Computed values

Compound	Symmetry	Case	Functional	Remark	Result	observed
Ir2VTe6 (iridium vanadium telluride)	C2/m, #12	-	r²SCAN	-	stiffness coefficient c44 39.4 GPa; stiffness coefficient c55 46.8 GPa; stiffness coefficient c66 41.4 GPa; stiffness coefficient c15 9.0 GPa; stiffness coefficient c25 -5.0 GPa; stiffness coefficient c35 10.9 GPa	-
NaY2PaSe6 (sodium yttrium protactinium selenide)	R3, #146	-	r²SCAN+rVV10	-	calculated electronic band gap 1.94 eV	-
Li2CeSe3	C2/m	-	r²SCAN	-	V/N 23.1 Å^3/atom	-
MnNi12Si3 (manganese nickel silicide)	P4/mmm, #123	-	r²SCAN	-	V/N 10.6 Å^3/atom	-
distorted infinite-layer CaFeO2	-	-	r²SCAN+U	-	r.m.s. amplitude of thermal vibration of Ca along the c-axis at T = 298 K 0.084 Å; rms displacement of Ca perpendicular to c at 298 K 0.081 Å; r.m.s. amplitude of thermal vibration of Fe along the c-axis at T = 298 K 0.094 Å; rms displacement of Fe perpendicular to c at 298 K 0.066 Å; r.m.s. amplitude of thermal vibration of O along the c-axis at T = 298 K 0.106 Å; rms displacement of O perpendicular to c at 298 K 0.075 Å	-
intermetallic LaPd2Sn2	P21/m, #11	-	r²SCAN	-	average Bader volume per La atom 23.6 Å3; average Bader volume per Pd atom 22.5 Å3; average Bader volume per Sn atom 22.7 Å3	-
As2O7V	P21, #4	-	r²SCAN+U	-	electron band mass 16.00 m_0	-
BaPt2InGa	P4/nmm	-	r²SCAN	-	imaginary part of the interband dielectric function at 3 eV 8.9; imaginary part of the interband dielectric function at 5 eV 5.6	-
GePbS6Se2Zr2	Cm, #8	-0.5% biaxial strain in the (100) plane	rVV10	without LO-TO splitting	top zone-centre optical mode 492 1/cm	-
intermetallic Sc2ZnIn2	Amm2, #38	-	r²SCAN	-	imaginary part of the interband dielectric function at 0.5 eV 30; imaginary part of the interband dielectric function at 0.75 eV 31; imaginary part of the interband dielectric function at 1 eV 27; imaginary part of the interband dielectric function at 1.25 eV 24; imaginary part of the interband dielectric function at 1.5 eV 19; imaginary part of the interband dielectric function at 2 eV 17	-
BaAs3	C2/m	-2% uniaxial strain along [001]	r²SCAN	-	lattice parameter along the a axis 10.26 Å; unit cell dimension b 7.872 Å; lattice parameter c 5.976 Å; ρ 5.415 g/cc; average nearest-neighbor distance 2.660 Å; shortest Ba–X distance (X in the first shell) 3.272 Å	BaAs3 (C2/m): a = 10.162 Å (quoted crystal data, on the paper's own axes)
Ti5WCo4	P4/mmm	-	r²SCAN	-	total spin magnetic moment with spin-orbit coupling 2.90 μB per formula unit	-
intermetallic Ta2Pd	P4/nmm, #129	-	r²SCAN	-	imaginary part of the interband dielectric function at 0.5 eV 43; imaginary part of the interband dielectric function at 0.75 eV 37; imaginary part of the interband dielectric function at 1 eV 34; imaginary part of the interband dielectric function at 1.25 eV 23; imaginary part of the interband dielectric function at 1.5 eV 27; imaginary part of the interband dielectric function at 2 eV 26	-
CrLiO7P2	P21, #4	-	r²SCAN+U	-	Pugh's ductility index (B/G) 1.41; P-wave velocity V_P 7.00 km s⁻¹; v_t 4.23 km s⁻¹; average sound velocity 4.68 km s⁻¹; Θ_D 618 K; theoretical minimum κ_L 1.7 W m⁻¹ K⁻¹	-
intermetallic LaAu8Ga4	I4/mmm, #139	-	r²SCAN	-	La 5d contribution to N(E_F) in states per eV per La atom 0.71; La 4f contribution to N(E_F) in states per eV per La atom 0.073; Au 5d contribution to N(E_F) in states per eV per Au atom 0.10; Ga 4s contribution to N(E_F) in states per eV per Ga atom 0.11; Ga 4p contribution to N(E_F) in states per eV per Ga atom 0.30	-
zircon-type O4VY	-	O 1s level, reference: IrO2, in space group 136	r²SCAN	-	BE relative to the VBM 527.85 eV; core-level ΔE_b -2.15 eV; ΔBE (initial-state contribution) -3.57 eV; final-state screening contribution to the chemical shift 1.41 eV	-